DFT results

formula  symmetry  system  theory  remark  result  expt.
barium tin sulfide BaSnS3  #62  -  r2SCAN+rVV10 and r2SCAN  -  electron Frohlich coupling 1.57; electron polaron binding 51 meV; electron polaron mass 1.0 m_e; mean longitudinal polar phonon 32 meV  -
cesium strontium magnesium sulfide Cs2SrMg2S4  #12  -  r²SCAN  -  lowest optical phonon at the zone centre (negative if imaginary) 38.96 cm⁻¹  -
NbRhSb  F-43m  -  HSE06  -  net magnetic moment 0.3 μB per atom  -
Cs3Ac(PO4)2  #11  -  r²SCAN  -  formation energy -2.8 eV per atom  -
Ca-Y-Al compound CaY2Al9  #166  -  r²SCAN  -  states at the Fermi level 0.37 per eV per atom  -
spinel zinc gallium oxide  -  Re atom occupying a Ga lattice site, 25% Re  PBEsol+SOC  -  net spin moment of the cell 1.995 μB; largest spin moment on one atom 1.664 μB; largest orbital moment on one atom, in size 0.307 μB  -
NaNCO  #160  -  LDA  -  computed band gap 4.2 eV  -
copper manganese chromium oxide CuMnCrO4  #74  -  r²SCAN  -  net magnetic moment 0.0 μB per atom  -
calcium gallium germanide Ca3Ga2Ge4  #12  -  r²SCAN  -  elastic constant (C46) 4.5 GPa  -
Co-Rh-Pt compound Co4RhPt  #5  -  r²SCAN  -  largest atomic moment 2.08 μB; magnetisation 1.43 T; size of the spin polarisation at Fermi level 66 %; lead of parallel spins over the best other order 156 meV per magnetic atom  -
layered lithium cobalt dioxide  -  -  PBEsol  -  volume 8 Å³ per atom  volume = 8.04 Å³/atom (298 K, diffraction)
SiC  P3m1  +3% biaxial strain in the (11-20) plane  GW (G0W0 from HSE06)  -  computed band gap 2.7 eV  unstrained SiC (hexagonal, c = 1.5117 nm, P63mc): band gap = 2.86 eV (300 K)
calcium aluminum hydride CaAl2H8  #14  -  HSE06  -  volume 10 Å³ per atom  -
silver mercury tin selenide Ag4Hg3Sn2Se9  #1  -  r2SCAN+rVV10  without LO-TO splitting  highest zone-center phonon frequency 235 cm⁻¹  -
Ba3SrZn2P2Sb2  Pm  -  rev-vdW-DF2  -  hole mass (harmonic mean over directions) 0.175 m_e  -
La-Co compound La4Co  #141  -  r²SCAN  -  states at the Fermi level per eV per atom of its element (La 5d) 1.14; states at the Fermi level per eV per atom of its element (La 4f) 0.11; states at the Fermi level per eV per atom of its element (Co 3d) 0.32  -
Mn-Ir compound MnIr3  #123  +2.25% biaxial strain in the (110) plane, other dimensions held  WC  not the ground state  density of states within about 0.4 eV of the Fermi level 1.048 states/eV per atom; largest spin moment on one atom 2.583 μB  -
magnesium hafnium nitride MgHfN2  #156  -  r²SCAN  -  bulk modulus 183 GPa  -
Sr11In7  Fm-3m  (100) surface, ending in In over 4 In  r²SCAN  -  tensile surface stress averaged over directions 0.1 N/m  -
ThIr2O6  P-31m  -  r²SCAN  -  volume 13 Å³ per atom  -
tantalum palladium telluride Ta3Pd3Te14  #11  -  HSE06  -  computed band gap 0.0 eV  band gap = 0 eV (monoclinic layered, PdTe2 chains, metallic, no gap)
Ge5Si2C  Cmm2  -  PBEsol  -  lowest optical phonon at the zone centre (negative if imaginary) 81.73 cm⁻¹  -
SrPt(PO4)2  C2/c  -  r²SCAN  -  bulk over shear modulus 1.83; longitudinal sound speed 5.27 km/s; transverse sound speed 2.96 km/s; mean sound speed 3.29 km/s; Debye temperature 419 K; minimum lattice thermal conductivity 1.1 W/(m K)  -
lead cadmium tin sulfide Pb2CdSn2S5  #166  -0.75% biaxial strain in the (0001) plane  HSE06  -  computed band gap 0.5 eV  -